ordered Sc₀.₂₅Ga₀.₂₅Al₀.₅N (#156), ε_[0001] = +1%, uniaxial
functional: DFT (PBEsol)
volume: 12 A^3/atom

Zn₅K₂P₄ (#63)
functional: r2SCAN meta-GGA
volume: 19 A^3/atom

HfFe₂Se₄ (#12)
functional: r2SCAN+rVV10
volume: 20 A^3/atom

Bi₅Se₅S₂ (#12)
functional: r2SCAN+rVV10
volume: 28 A^3/atom

TaZr₂MnO₈ (#12)
functional: r2SCAN+U
volume: 12 A^3/atom

ZnAlON (Pmm2)
functional: r2SCAN meta-GGA
volume: 11 A^3/atom

MnCa₉Ba₁₇O₂₇ (#156)
functional: PBE0
volume: 18 A^3/atom

Tl₂S (#146)
functional: DFT (PBEsol)
volume: 28 A^3/atom
experiment: volume = 28.71 Å³/atom (diffraction)

C₁₆H₁₆N₂O₅S (#2)
functional: r2SCAN+rVV10
volume: 9 A^3/atom

Ga₂Cu₂Ba (#15)
functional: r2SCAN meta-GGA
volume: 22 A^3/atom

Au₃AgCa (#63)
functional: r2SCAN meta-GGA
volume: 21 A^3/atom

AuPt₄Pu (#216)
functional: r2SCAN meta-GGA
volume: 18 A^3/atom

AgPtRh (#10)
functional: r2SCAN meta-GGA
volume: 15 A^3/atom

IrRhLa₂Ge₄ (#38)
functional: r2SCAN meta-GGA
volume: 21 A^3/atom

AlTa(PO4)2(SO4) (Cc)
functional: r2SCAN meta-GGA
volume: 13 A^3/atom

Cr₂ZnBaO₈ (#148)
functional: r2SCAN meta-GGA
volume: 13 A^3/atom

Fe2Ga9 (P21/c)
functional: r2SCAN meta-GGA
volume: 16 A^3/atom

La6InAgZn4 (I4/mmm), +1.2% uniaxial strain along [001]
functional: HSE12
volume: 28 A^3/atom

TaGa₂SbO₈ (#65)
functional: r2SCAN meta-GGA
volume: 11 A^3/atom

K2CdSiO4 (I-4)
functional: DFT-LDA
volume: 15 A^3/atom

ordered RuSi₀.₇₅Ge₀.₂₅ (#146), ε_[11̄00] = -2.4%, uniaxial
functional: r2SCAN meta-GGA
volume: 13 A^3/atom

AgGdRbTe₃ (#63)
functional: r2SCAN+rVV10
volume: 34 A^3/atom

As2GeO5 (Cmc21)
functional: DFT (PBEsol)
remark: doubtful: two programs disagree under PBEsol
volume: 14 A^3/atom

Al₄CrTi₇N₄ (#186)
functional: r2SCAN meta-GGA
volume: 13 A^3/atom

ordered Ba₀.₅Sr₀.₅ZrO₃ (#44)
functional: r2SCAN meta-GGA
volume: 14 A^3/atom

OsNi₃₀Si₉ (#87)
functional: r2SCAN meta-GGA
volume: 11 A^3/atom

Li2MnFe(BO3)2 (Cc)
functional: r2SCAN+U
volume: 10 A^3/atom

Ir4Cu3 (R3), at 5 GPa
functional: optB86b-vdW
volume: 13 A^3/atom

MgPb₃Br₈ (#166)
functional: r2SCAN+rVV10
volume: 33 A^3/atom

Na₂PdS₂O₈ (#2)
functional: r2SCAN meta-GGA
volume: 14 A^3/atom

ScVPt6 (P4/mmm)
functional: r2SCAN meta-GGA
volume: 15 A^3/atom

PdCs₂I₆ (#225)
functional: DFT (PBEsol)
volume: 39 A^3/atom